## O'3-NaNiO2 [C2/m, #12]
PBE+D3 results
computed minimum direct band gap: 0.47 eV

## half-Heusler LaPdBi
r2SCANh results
computed minimum direct band gap: 1.04 eV

## C14H14N2NiO5S2 [P-1, #2]
DFT-HSE06 results
computed minimum direct band gap: 4.21 eV

## Ag2BiZnF8 [P2/m, #10]
DFT-r2SCAN results
computed minimum direct band gap: 0.26 eV
computed electronic band gap E_g with SOC included: 0.15 eV

## Hf2ON2 [P1]
DFT-HSE06 results
computed minimum direct band gap: 3.20 eV
computed electronic band gap E_g with SOC included: 3.16 eV
computed smallest direct gap including spin–orbit coupling (SOC): 3.20 eV

## Ag2HfO3 [P31m, #157]
DFT-HSE06 results
computed minimum direct band gap: 2.27 eV
computed electronic band gap E_g with SOC included: 2.12 eV

## NaLi4I5 [I4/mmm, #139]
DFT-HSE06 results
computed minimum direct band gap: 5.15 eV
computed electronic band gap E_g with SOC included: 4.77 eV
computed smallest direct gap including spin–orbit coupling (SOC): 4.77 eV

## CsYZnBr6 [P312, #149]
DFT-HSE06 results
computed minimum direct band gap: 4.69 eV
computed electronic band gap E_g with SOC included: 4.53 eV
computed smallest direct gap including spin–orbit coupling (SOC): 4.53 eV

## C6H8B2O4 [P-1, #2]
r2SCAN+rVV10 results
computed minimum direct band gap: 3.49 eV

## C2S7Cl6 [P-1, #2]
r2SCAN+rVV10 results
computed minimum direct band gap: 3.10 eV

## K3TbF6 [P21/c, #14]
DFT-HSE06 results
remark: 4f levels left out
computed minimum direct band gap: 8.77 eV

## Tl2CdSnSe4 [I-42m], on the r2SCAN+rVV10 structure
CAM-B3LYP results
computed minimum direct band gap: 3.49 eV
measured: band gap 1.32 eV (300 K, optical absorption)

## CsCrPuCl6 [C2, #5]
DFT-HSE06 results
computed minimum direct band gap: 3.00 eV

## CuZn2AlTe4 [I-42m]
HSE06+D3 results
computed minimum direct band gap: 2.41 eV
mass per unit volume: 5.64 g/cm³
energy relative to the most stable decomposition products: 1 meV atom⁻¹

## KAgZnCl4 [P21/m, #11]
DFT-HSE06 results
computed minimum direct band gap: 4.73 eV
computed electronic band gap E_g with SOC included: 4.66 eV

## K3Ca2UO6 [C2/m]
DFT-HSE06 results
computed minimum direct band gap: 4.03 eV

## C8H8K2O8Zn [C2/c, #15]
DFT-HSE06 results
computed minimum direct band gap: 6.60 eV
computed electronic band gap E_g with SOC included: 6.55 eV

## C22H46N6S2 [P-1]
DFT-HSE06 results
computed minimum direct band gap: 5.20 eV
computed electronic band gap E_g with SOC included: 5.18 eV

## PbCdUO6 [Cmmm, #65]
DFT-HSE06 results
computed minimum direct band gap: 1.55 eV

## TiO2(B) [C2/m, #12]
DFT-HSE06 results
computed minimum direct band gap: 4.58 eV
measured: TiO2 (anatase, I41/amd): smallest direct gap 3.5 eV

## KTaO3 [Pm-3m]
vdW-DF-cx results
computed minimum direct band gap: 2.77 eV
measured: smallest direct gap 4.15 eV (295 K, spectroscopic ellipsometry)

## NaAg2ICl8 [P2/m, #10]
DFT-HSE06 results
computed minimum direct band gap: 1.55 eV
computed electronic band gap E_g with SOC included: 1.55 eV

## RbCuZrSe3 [P21/m]
DFT-HSE06 results
computed minimum direct band gap: 1.06 eV
computed electronic band gap E_g with SOC included: 0.97 eV
measured: RbCuZrSe3 (Cmcm): band gap 0.95 eV (diffuse reflectance)

## MgHgS2 [Cm]
DFT-HSE06 results
computed minimum direct band gap: 2.05 eV
computed electronic band gap E_g with SOC included: 2.03 eV
computed smallest direct gap including spin–orbit coupling (SOC): 2.03 eV

## Mn2Ga3CrO8 [R-3m, #166]
r2SCAN+U results
computed minimum direct band gap: 2.55 eV

## WFeSi [F-43m]
DFT-HSE06 results
computed minimum direct band gap: 1.43 eV
computed electronic band gap E_g with SOC included: 0.58 eV
computed smallest direct gap including spin–orbit coupling (SOC): 1.29 eV

## CsCuGeSe3 [P4cc, #103]
DFT-HSE06 results
computed minimum direct band gap: 2.26 eV
mass per unit volume: 4.25 g/cm³
energy relative to the most stable decomposition products: 17 meV atom⁻¹

## Gd(NO3)(OH)2 [P21, #4]
DFT-PBE results
computed minimum direct band gap: 3.29 eV

## Ca3Ga2Si3O12 garnet
DFT-HSE06 results
computed minimum direct band gap: 6.44 eV
computed electronic band gap E_g with SOC included: 6.44 eV

## Ba2SrF8 [C2/m, #12]
DFT-HSE06 results
computed minimum direct band gap: 2.97 eV

## ZrAs8O18 [C2/c, #15]
DFT-HSE06 results
computed minimum direct band gap: 5.02 eV
computed electronic band gap E_g with SOC included: 4.92 eV

## SrCa2F6 [I4/mmm, #139]
DFT-HSE06 results
computed minimum direct band gap: 9.32 eV
computed electronic band gap E_g with SOC included: 9.16 eV